First-principles data

tetragonal YAgIn2 in I4/mmm / DFT-r2SCAN / plasma frequency: 4.71 eV / rms Fermi velocity: 8.18 ×10⁵ m/s / resistivity times mean free path: 18.8 ×10⁻¹⁶ Ω m² / lowest plasma frequency: 3.57 eV / highest plasma frequency: 5.19 eV / resistivity times mean free path along best axis: 15.8 ×10⁻¹⁶ Ω m²
D022 TaPd3 / r2SCAN+SOC / volume: 15.2 Å³ per atom; vs experiment: volume 15.01 Å³/atom (diffraction)
orthorhombic Au5Zn4 in Immm / DFT-r2SCAN / states at Fermi level with spin-orbit coupling: 0.25 per eV per atom
tetragonal BeAl2SiN4 in I-42m / PET-OMat-S (machine-learned potential) / lowest optical phonon at the zone centre (negative if imaginary): 368.2 cm⁻¹
hexagonal Zr2CP in P63/mmc / DFT-r2SCAN / bulk modulus: 180 GPa
CaIrAs in I41md / DFT-r2SCAN / formation energy: -0.86 eV per atom
triclinic SbHCl6 in P-1 / DFT-r2SCAN / r2SCAN gap without the coupling: 2.33 eV
orthorhombic Ba2Sn in Pnma / HSE06+SOC / undoped Seebeck coefficient (c, 300 K): -142 μV/K / undoped Seebeck coefficient (c, 600 K): -156 μV/K / undoped Seebeck coefficient (c, 900 K): -193 μV/K